{"formula": "Ac2PdPt intermetallic", "sg": "No. 38", "xc": "linear response in PBEsol", "electron-phonon coupling λ": 0.33}
{"formula": "hafnium scandium nitride (HfSc3N4)", "sg": "No. 221", "xc": "PET-OMAD-S (machine-learned potential)", "bulk modulus [GPa]": 206}
{"formula": "cadmium vanadium oxide (CdVO3)", "sg": "No. 62", "xc": "r2SCAN+rVV10", "energy of formation [eV/atom]": -2.16}
{"formula": "Ag2HgTeI2", "sg": "Cmc21", "xc": "HSE06+D3", "volume [Å³/atom]": 32.4}
{"formula": "BFe2O4", "sg": "No. 227", "xc": "DFT-PBE", "computed band gap [eV]": 0.00}
{"formula": "NiAs-type PtSn", "sg": "No. 194", "expt.": "volume = 19.91 Å³/atom (diffraction)", "xc": "DFT-r2SCAN", "volume [Å³/atom]": 20.3}
{"formula": "cesium barium bromide (CsBaBr3)", "sg": "No. 161", "xc": "r2SCAN+rVV10", "net moment [μB/atom]": 0.00}
{"formula": "monoclinic Cu2S3Si", "sg": "No. 9", "xc": "a calculation of effective masses (r2SCAN on HSE06's structure, without spin-orbit coupling)", "hole mass in the lightest direction [mₑ]": 0.82, "hole mass in the heaviest direction [mₑ]": 3.70, "holes' distance to the next band at their edge [eV]": 0.15, "electrons' least distance to the next band, among the states near their edge [eV]": 0.57, "holes' least distance to the next band, among the states near their edge [eV]": 0.07, "distance from the electrons' edge to the other spin's [eV]": 0.00}